Task: estimate the r2SCAN meta-GGA result for Nb3CrAl2B2 (P3m1) (on the lattice of Nb3CrAl2C2).
Answer: bulk modulus 199 GPa

Q: What does r2SCAN+U give for VLi<sub>2</sub>F<sub>6</sub> (P4<sub>2</sub>/mnm)?
A: The bulk modulus is 57 GPa.

Q: What does r2SCAN+U+rVV10 give for Zn2Ni3O8 (P63mc)?
A: The bulk modulus is 184 GPa.

Q: What does r2SCAN meta-GGA give for CoNi<sub>3</sub>O<sub>6</sub> (Ia-3)?
A: The bulk modulus is 224 GPa.

Task: estimate the r2SCAN meta-GGA result for CaIrGe2 (Cmcm).
Answer: bulk modulus 76 GPa

Task: estimate the r2SCAN+rVV10 result for BiCuBa (P6<sub>3</sub>/mmc).
Answer: bulk modulus 45 GPa

Task: estimate the r2SCAN+rVV10 result for ScLaSe<sub>3</sub> (Pnma).
Answer: bulk modulus 71 GPa

In the lab, Cr2Nb (Fd-3m) shows a bulk modulus of 229.4 GPa (experiment quoted from Chu et al. 1995).
Q: What does r2SCAN meta-GGA give for cubic Laves phase Cr<sub>2</sub>Nb?
A: The bulk modulus is 243 GPa.

Q: What does MACE-MPA-0 (machine-learned potential) give for TiCo2P2 (P-3m1)?
A: The bulk modulus is 150 GPa.

Task: estimate the r2SCAN meta-GGA result for Zn<sub>3</sub>NiY<sub>3</sub>Ge<sub>2</sub> (P-62m).
Answer: bulk modulus 89 GPa

Q: What does r2SCAN meta-GGA give for ZrAg<sub>2</sub>F<sub>6</sub> (P2<sub>1</sub>/c)?
A: The bulk modulus is 18 GPa.

Task: estimate the DFT (PBEsol) result for ThSmGe<sub>2</sub> (Cmcm).
Answer: bulk modulus 86 GPa

Q: What does r2SCAN meta-GGA give for CoMnTi<sub>2</sub> (Fm-3m)?
A: The bulk modulus is 186 GPa.

Experiment gives AgMg (Pm-3m) a bulk modulus of 67.6 GPa (beta', single crystal, 150 K, from single-crystal elastic constants).
Task: estimate the HSE06 hybrid DFT result for CsCl-type AgMg.
Answer: bulk modulus 64 GPa

Q: What does DFT (PBEsol) give for Al<sub>5</sub>PAsSb<sub>3</sub> (R3m)?
A: The bulk modulus is 61 GPa.

Q: What does r2SCAN meta-GGA give for AgPO3 (Pnma)?
A: The bulk modulus is 14 GPa.